Calculated properties

[PBEsol] CuPtBa in P6̄m2, #187, lanthanum-on-barium substitution, 1 in every 8 substituted: substitutional energy = -0.68 eV
[r2SCAN] ordered Sn₀.₂₅Ge₀.₅Si₀.₂₅Se₂ in P4̄, #81: calculated energy gap = 2.03 eV
[r2SCAN] α-cristobalite germania in P4₁2₁2, #92: heat of formation = -1.75 eV atom⁻¹; vs measured: GeO2 (quartz type, P3121): formation enthalpy = -131.7 kcal/mol, or -1.904 eV/atom
[r²SCAN with HSE06 band edges] YCu2 on AlGaSb2(110) (remark: this method failed its lab check): ΦBn = 0.33 eV, ΦBp = 0.52 eV
[r2SCAN] ZnYAsO in P4/nmm, #129: O quadrupolar coupling constant CQ (absolute value) = 0.339 MHz, highest O NQR frequency = 0.102 MHz
[r2SCAN] Bi₂O₅S in P1, #1: zz component of the S electric-field-gradient tensor in its principal axis system = -19.1 ×10²¹ V/m², asymmetry parameter η of the S EFG tensor = 0.16, S quadrupolar coupling constant CQ (absolute value) = 32.0 MHz, highest S NQR frequency = 16.1 MHz
[SevenNet-l3i5 (machine-learned potential)] CuPdScGe₂ in I4̄m2, #119 (remark: without LO-TO splitting): highest phonon wavenumber at q = 0 (without LO–TO splitting) = 306 cm⁻¹
[r²SCAN+rVV10] langasite-type Ca₃Ga₃Si₂TaO₁₄ (remark: doubtful: it includes the strain energy of another functional's geometry): heat of formation = -2.98 eV atom⁻¹
[r²SCAN+rVV10] PtGeS₃ in C2/m, #12: constant-volume specific heat (Cv, 298 K) = 0.300 kJ/(kg K)
[r²SCAN+rVV10 with HSE06 band edges] Au (111)/Ba₄Sb₂O (001) stack (remark: this method failed a lab check: a barrier's change between two metals on one substrate): ΦBn = 0.422 eV, ΦBp = 0.534 eV
[r2SCAN] La₄Ge₃S₁₂ in R3c, #161: mean vibrational wavenumber of the La sublattice = 98 cm⁻¹, mean vibrational wavenumber of the Ge sublattice = 211 cm⁻¹, mean vibrational wavenumber of the S sublattice = 232 cm⁻¹
[LDA] CdAg₂SiS₂Se₂ in Fmm2, #42 (remark: doubtful: the gap is so narrow that the bands may be inverted): CBM effective mass = 0.10 m_e
[r²SCAN with spin–orbit coupling] CN in Pnnm, #58, positive charge carriers (holes): peak thermoelectric power factor per relaxation time at room temperature = 4.0 ×10¹⁰ W/(m K² s), peak thermoelectric power factor per relaxation time at 600 K = 10 ×10¹⁰ W/(m K² s), peak thermoelectric power factor per relaxation time at 900 K = 18 ×10¹⁰ W/(m K² s)
[HSE06+D3] C₅N₄ in R3c, #161, P = 1 GPa: ΔV/V0 = -8.949 %
[r2SCAN] 54R-zinc sulphide in R3m, #160: conduction-band effective mass parallel to the ab plane = 0.21 m_e, effective mass of electrons along the crystallographic c axis = 0.25 m_e; vs measured: ZnS (wurtzite, P63mc): electron mass = 0.27 m_e (in the basal plane), electron mass = 0.28 m_e (along c)
[r2SCAN] Na₁₂Cs₂S₇ in P3̄, #147: per-atom electron population of the occupied Cs(5p) states = 5.9, barycentre of the filled part of the Cs 5p band referenced to the valence band edge Ev = -8.55 eV, per-atom electron population of the occupied S(3p) states = 5.4, barycentre of the filled part of the S 3p band referenced to the valence band edge Ev = -1.28 eV
[r2SCAN] Ba₄Nb₀.₂₅Ta₁.₇₅O₉ in P6₃/m, #176, random substitutional alloy: average nearest-neighbor distance d(Nb–O) = 2.03 Å, average nearest-neighbor distance d(Ta–O) = 2.02 Å
[PBEsol] CdBeSe₂ in Pmc2₁, #26, (110)-oriented surface, slab thickness = 13.5 Å: valence band maximum below the vacuum level = 5.74 eV
[r2SCAN] RuTlKF₆ in I4̄m2, #119: C11 = 33.4 GPa, C12 = 16.8 GPa, C13 = 17.0 GPa, C33 = 31.2 GPa, C44 = 6.9 GPa, C66 = 9.4 GPa
[HSE06] Zn₂CuF₈ in P1̄, #2: maximum absolute site-projected moment within Cu spheres = 0.59 Bohr magnetons, maximum absolute site-projected moment within F spheres = 0.17 Bohr magnetons
[r2SCAN] Cd₂OS in I4̄2d, #122: rms vibrational amplitude of cadmium along a single axis at T = 298 K = 0.125 Å, rms vibrational amplitude of oxygen along a single axis at T = 298 K = 0.110 Å, rms vibrational amplitude of sulfur along a single axis at T = 298 K = 0.120 Å
[optPBE-vdW] D024 ZrPd3 in P63/mmc: average volume per atom = 16.5 Å³/atom; vs measured: volume = 15.74 Å³/atom (diffraction)
[r2SCAN] GdSi deposited on Si (110), with Al segregated at the interface: interface energy = 0.89 J/m2
[SCAN] Ti3TaMg2C2 in P3m1: electronic density of states near the Fermi level (within about 0.2 eV) = 0.712 states/eV per atom
[PBEsol] PbSnAlNaO₆ in R3, #146: CBM effective mass = 0.26 m_e
[r²SCAN+U] Li3Mn4O8 in C2/m: CBM effective mass = 2.50 m_e
[HSE06] NiV₃P₄O₁₆ in Pm, #6: maximum absolute site-projected moment within Ni spheres = 1.71 Bohr magnetons, maximum absolute site-projected moment within V spheres = 1.53 Bohr magnetons
[r2SCAN] ordered SrGa₂.₅Al₁.₅ in P4̄m2, #115: zz component of the Sr electric-field-gradient tensor in its principal axis system = 1.78 ×10²¹ V/m², asymmetry parameter η of the Sr EFG tensor = 0.31, Sr quadrupolar coupling constant CQ (absolute value) = 13.1 MHz, highest Sr NQR frequency = 2.16 MHz
[r²SCAN+rVV10 with HSE06 band edges] ZnTmCsTe₃ in Cmcm, #63, thulium vacancy (remark: further charges may be stable; 4f levels left out): transition level (1-/1+) above Ev = 0.52 eV, transition level (1-/1+) below Ec = 1.57 eV, triple acceptor level (3-/2-) above Ev = 1.16 eV, triple acceptor level (3-/2-) below Ec = 0.93 eV
[HSE06] gadolinium oxyhydroxide (GdO(OH)) in P2₁/m, #11: calculated energy gap = 5.51 eV
[r2SCAN] GaRu₆V₅ in Cmmm, #65: zz component of the Ga electric-field-gradient tensor in its principal axis system = 0.39 ×10²¹ V/m², asymmetry parameter η of the Ga EFG tensor = 0.19, Ga quadrupolar coupling constant CQ (absolute value) = 1.60 MHz, highest Ga NQR frequency = 0.805 MHz
[HSE06 with spin–orbit coupling] monobasic lead sulfate (Pb₂O(SO₄)) in C2/m, #12, positive charge carriers (holes): Seebeck coefficient (1e+18 cm⁻³ doping, 300 K) = 662 uV/K, Seebeck coefficient (1e+19 cm⁻³ doping, 300 K) = 464 uV/K, Seebeck coefficient (1e+20 cm⁻³ doping, 300 K) = 268 uV/K, Seebeck coefficient (1e+21 cm⁻³ doping, 300 K) = 96 uV/K